r²SCAN + SOC gives triclinic Fe1 K1 O3 Rb1 (P-1, #2) a MAE density of 0.80 MJ/m³ and a magnetic anisotropy energy (MAE) of 0.49 meV per magnetic atom.
r²SCAN + SOC predicts that orthorhombic iron monoboride (Cmcm, #63) has a MAE density of 0.66 MJ/m³, a magnetic anisotropy energy (MAE) of 0.066 meV per magnetic atom, an anisotropy field of 1.2 T, a magnetic hardness parameter √(K/(μ₀M_s²)) of 0.65, an upper limit of the energy product of 385 kJ/m³ and a magnetization due to electron spin of 1.39 T. Experiment gives FeB (Pnma) a magnetic anisotropy constant of 0.4 MJ/m³ (an effective constant for the orthorhombic crystal, at room temperature) and a saturation moment per atom of 0.56 μB (extrapolated to 0 K).
r²SCAN + SOC gives tetragonal Mn1 Rh5 Zn2 (I4/mmm, #139) a MAE density of 0.50 MJ/m³ and a magnetic anisotropy energy (MAE) of 0.34 meV per magnetic atom.
r²SCAN + SOC predicts that Ra2MnTaO6 (I4/mmm) has a MAE density of 0.84 MJ/m³ and a magnetic anisotropy energy (MAE) of 0.74 meV per magnetic atom.
r²SCAN + SOC gives MnAu2(CN)8·8H2O (P-1) a MAE density of 0.0043 MJ/m³, a magnetic anisotropy energy (MAE) of 0.014 meV per magnetic atom and a magnetization due to electron spin of 0.11 T.
r²SCAN + SOC gives trigonal Co1 Fe2 (P-3m1, #164) a MAE density of 0.12 MJ/m³, a magnetic anisotropy energy (MAE) of 0.0089 meV per magnetic atom, an anisotropy field of 0.13 T, a magnetic hardness parameter √(K/(μ₀M_s²)) of 0.16, an upper limit of the energy product of 236 kJ/m³ and a magnetization due to electron spin of 2.45 T. Experimentally, Co1 Fe2 (phase not stated) has a saturation magnetisation of 2.43 T (298 K, saturation induction, approximate composition).
r²SCAN + SOC predicts that orthorhombic Ba2 Mn1 S3 (Cmcm, #63) has a MAE density of 0.035 MJ/m³ and a magnetic anisotropy energy (MAE) of 0.038 meV per magnetic atom.
r²SCAN + SOC gives orthorhombic Cr5 Fe1 V6 (Immm, #71) a MAE density of 0.023 MJ/m³, a magnetic anisotropy energy (MAE) of 0.0019 meV per magnetic atom, an anisotropy field of 0.28 T, a magnetic hardness parameter √(K/(μ₀M_s²)) of 0.82, an upper limit of the energy product of 9 kJ/m³ and a magnetization due to electron spin of 0.21 T.
r²SCAN + SOC predicts that monoclinic Cr1 O8 Re2 (C2/m, #12) has a MAE density of 2.27 MJ/m³ and a magnetic anisotropy energy (MAE) of 2.1 meV per magnetic atom.
r²SCAN + SOC predicts that orthorhombic Cr1 V5 (Cmmm, #65) has a MAE density of 0.056 MJ/m³, a magnetic anisotropy energy (MAE) of 0.014 meV per magnetic atom and a magnetization due to electron spin of 0.20 T.
r²SCAN + SOC predicts that tetragonal Fe3 Pd1 Rh2 (P4/mmm, #123) has a MAE density of 0.49 MJ/m³, a magnetic anisotropy energy (MAE) of 0.083 meV per magnetic atom, an anisotropy field of 0.70 T, a magnetic hardness parameter √(K/(μ₀M_s²)) of 0.45, an upper limit of the energy product of 586 kJ/m³ and a magnetization due to electron spin of 1.75 T.
r²SCAN + SOC gives Fe2PdPt6 (C2/m) a MAE density of 3.12 MJ/m³, a magnetic anisotropy energy (MAE) of 1.3 meV per magnetic atom, an anisotropy field of 10 T, a magnetic hardness parameter √(K/(μ₀M_s²)) of 2.52, an upper limit of the energy product of 122 kJ/m³ and a magnetization due to electron spin of 0.78 T.
r²SCAN + SOC predicts that tetragonal Cr1 Cu4 S4 (I-42m, #121) has a MAE density of 0.068 MJ/m³, a magnetic anisotropy energy (MAE) of 0.064 meV per magnetic atom and a magnetization due to electron spin of 0.15 T.
r²SCAN + SOC predicts that tetragonal Ga2 Mn5 V1 (I4/mmm, #139) has a MAE density of 0.34 MJ/m³, a magnetic anisotropy energy (MAE) of 0.041 meV per magnetic atom, a magnetic hardness parameter √(K/(μ₀M_s²)) of 0.80, an upper limit of the energy product of 132 kJ/m³ and a magnetization due to electron spin of 0.81 T.
r²SCAN + SOC predicts that orthorhombic Cr3 Mo5 (Cmmm, #65) has a MAE density of 0.045 MJ/m³, a magnetic anisotropy energy (MAE) of 0.0045 meV per magnetic atom and a magnetization due to electron spin of 0.09 T.
r²SCAN + SOC predicts that tetragonal Fe2 Pt1 W1 (P4/mmm, #123) has a MAE density of -8.45 MJ/m³ and a magnetic anisotropy energy (MAE) of -1.4 meV per magnetic atom.
r²SCAN + SOC predicts that orthorhombic Cr14 Fe1 V1 (Cmmm, #65) has a MAE density of 0.037 MJ/m³, a magnetic anisotropy energy (MAE) of 0.0030 meV per magnetic atom and a magnetization due to electron spin of 0.06 T.
r²SCAN + SOC gives hexagonal Cu2 V1 (P6/mmm, #191) a MAE density of 0.080 MJ/m³ and a magnetic anisotropy energy (MAE) of 0.018 meV per magnetic atom.
r²SCAN + SOC gives tetragonal Fe4 Ru1 Ta5 (P4/mmm, #123) a MAE density of 2.41 MJ/m³, a magnetic anisotropy energy (MAE) of 0.55 meV per magnetic atom, an anisotropy field of 16 T, a magnetic hardness parameter √(K/(μ₀M_s²)) of 4.74, an upper limit of the energy product of 27 kJ/m³ and a magnetization due to electron spin of 0.37 T.
r²SCAN + SOC gives MnRuSi (Pnma) a MAE density of 0.56 MJ/m³.
r²SCAN + SOC predicts that tetragonal Fe1 Nb6 W1 (I4/mmm, #139) has a MAE density of -1.97 MJ/m³ and a magnetic anisotropy energy (MAE) of -1.7 meV per magnetic atom.
r²SCAN + SOC gives orthorhombic Mn1 Zn5 (Cmmm, #65) a MAE density of 0.24 MJ/m³ and a magnetic anisotropy energy (MAE) of 0.12 meV per magnetic atom.
r²SCAN + SOC gives MnRh14Cu (P4/mmm) a MAE density of -0.57 MJ/m³, a magnetic anisotropy energy (MAE) of -0.77 meV per magnetic atom and a magnetization due to electron spin of 0.08 T.